crystal & space group & case & method & remark & result & observed \\
\hline
TiPtZn₂ & F4̄3m & - & r2SCAN & - & density of states at the Fermi level with spin-orbit coupling 0.36 per eV per atom; binding energy per atom relative to free atoms (SOC included) 3.78 eV/atom & - \\
CdInSbTe & R3m & positive charge carriers (holes) & HSE06 with spin–orbit coupling & - & Seebeck coefficient (1e+18 cm⁻³ doping, 600 K) 473 μV K⁻¹; Seebeck coefficient (1e+19 cm⁻³ doping, 600 K) 288 μV K⁻¹; Seebeck coefficient (1e+20 cm⁻³ doping, 600 K) 141 μV K⁻¹; Seebeck coefficient (1e+21 cm⁻³ doping, 600 K) 46 μV K⁻¹ & - \\
MoIr₃ & P6₃/mmc & - & PBEsol & - & V/N 14.2 Å³ per atom & volume 14.29 Å³/atom (diffraction) \\
CuGeO₃ & C2/m & - & r2SCAN+U+rVV10 & - & ⟨q_Bader⟩(Cu) 1.22 e; ⟨q_Bader⟩(Ge) 2.47 e; ⟨q_Bader⟩(O) -1.23 e & - \\
ZnSe₂(110) covered by Ag₂F(011̄1) & - & - & r2SCAN+rVV10 & this method failed a lab check: work of separation & ideal work of separation (W_sep) 1.04 J m-2 & - \\
Mg₅Sn₂Si₂ & Cmce & - & r2SCAN & - & NN Si–Si separation 2.37 Å; NN Mg–Si separation 2.72 Å; NN Mg–Sn separation 2.94 Å & - \\
In₃Te₄ & R3̄m & (0001) in-plane biaxial strain of +0.5% & r2SCAN+D3(BJ) & - & electronic density of states near the Fermi level (within about 0.2 eV) 0.203 states/eV per atom; E_strained − E_unstrained 0.442 meV per atom; avg. in-plane stress (+ = tension) 0.395 GPa & - \\
In₂S₂Se & R3̄m & 2D sheet, 1-layer slab & HSE06+D3 & - & energy of cleavage 0.23 J m-2 & - \\
PtCu₂AuZn₄ & Pmm2 & - & r2SCAN & - & imaginary part of the interband dielectric function at 3 eV 6.1; imaginary part of the interband dielectric function at 5 eV 6.0 & - \\
Cu₄TiS₄ & I4̄2m & - & r2SCAN & - & powder d_eff 91.6 pm/V; max. d_SHG (all polarizations parallel) 125 pm/V; Miller's delta 0.170 pm/V & - \\
SnHfSiGeO₇ & P1 & - & PBEsol & - & bulk modulus B_0 104 GPa & - \\
Fe2Co5Ir & I4/mmm & - & r2SCAN & - & perceptual lightness L* 80; a* value 1; b* 1; CIELAB chroma 2 & - \\
KGeF₃ & P2₁/m & - & HSE06 & - & calculated minimum direct band gap 4.91 eV; calculated E_g (with SOC) 4.81 eV & - \\
SrAgAu & C2/m & - & r2SCAN & metallic, and in good metals electrons carry most of the heat & B/G 2.76; P-wave velocity V_P 3.08 km s⁻¹; sound velocity v_T (shear mode) 1.52 km s⁻¹; average elastic wave velocity v_m 1.71 km s⁻¹; Debye temperature θ_D 174 K; theoretical minimum κ_L 0.40 W m⁻¹ K⁻¹ & - \\
PbGe₇SeTe₇ & Cm & - & PBEsol & doubtful: the gap is so narrow that the bands may be inverted & electron band mass 0.36 m0 & - \\
Na₄CdU₃N₈ & R3̄m & - & r2SCAN & - & V/N 14.4 Å³ per atom & - \\